First-principles data

## mercury monobromide (HgBr) (I4/mmm)
the Wannier-Mott model (on r²SCAN's masses and permittivity) results
radius of the exciton by the Wannier-Mott model: 9.0 Å
binding energy of the exciton by the Wannier-Mott model: 0.144 eV

## Ru2VSb (Fm-3m)
DFT-r2SCAN results
density: 10.32 g/cm³
cohesive energy: 5.17 eV/atom

## beta′-ZnCu
DFT-PBEsol results
density of states within about 0.2 eV of the Fermi level: 0.245 states/eV per atom
mean Fermi velocity: 13.48 10⁵ m/s
shear modulus (Hill average): 37.09 GPa
Young's modulus (Hill average): 102.0 GPa
elastic constant C11: 143.8 GPa
elastic constant C12: 132.7 GPa
lab value: shear modulus 36.9 GPa (298 K, Hill average of single-crystal elastic constants, ultrasonic), C11 129 GPa, C12 109.7 GPa (298 K, adiabatic); ZnCu (bcc): Young's modulus 98.067 GPa (polycrystal)

## zircon-type LuPO4 (I41/amd)
PET-OMAD-S (machine-learned potential) results
shear modulus (Hill average): 68.63 GPa
Young's modulus (Hill average): 172.0 GPa
elastic constant C11: 211.1 GPa
elastic constant C12: 54.47 GPa
elastic constant C13: 60.14 GPa
elastic constant C33: 284.0 GPa
lab value: shear modulus 73.3 GPa (Hill average of elastic constants measured by Brillouin scattering), Young's modulus 192.1 GPa (Hill average of elastic constants measured by Brillouin scattering), C11 320 GPa (Brillouin scattering), C12 36 GPa (Brillouin scattering), C13 115 GPa (Brillouin scattering), C33 382 GPa (Brillouin scattering)

## BaCa3Au4 (P4/mmm), (110) surface
DFT-PBE results
work function: 2.70 eV

## AlBP2 (P3m1), +0.5% biaxial strain in the (11-20) plane
DFT-PBEsol results
volume: 15.9 Å³ per atom

## FeMnC$_2$O$_6$ (R$\bar{3}$), superlattice period 1 + 1
WC results
remark: not the ground state
largest spin moment on one atom: 4.161 μB

## Mn3Co4Ge (Im-3m)
DFT-r2SCAN results
volume: 11.5 Å³ per atom

## Pt$_4$Te$_3$S (I$\bar{4}$2m)
PET-OMAD-S (machine-learned potential) results
bulk modulus: 91 GPa

## intermetallic NaMnBi (Cmcm)
DFT-HSE06 results
calculated least direct gap: 0.97 eV

## B4 zinc monoxide
DFT-PBEsol results
shear modulus (Hill average): 39.45 GPa
Young's modulus (Hill average): 108.6 GPa
elastic constant C11: 203.1 GPa
elastic constant C12: 126.7 GPa
elastic constant C13: 112.0 GPa
lab value: shear modulus 45 GPa (wurtzite), Young's modulus 124 GPa (wurtzite, Voigt average from measured single-crystal stiffnesses), C11 209.7 GPa (single crystal, 300 K), C12 117 GPa (wurtzite, 298 K), C13 105.1 GPa (single crystal, 300 K)

## dimagnesium silicate (Mg$_2$SiO$_4$) (Fd$\bar{3}$m), pressurized to 7.5 GPa
BLYP results
mean electron effective mass: 0.42 electron masses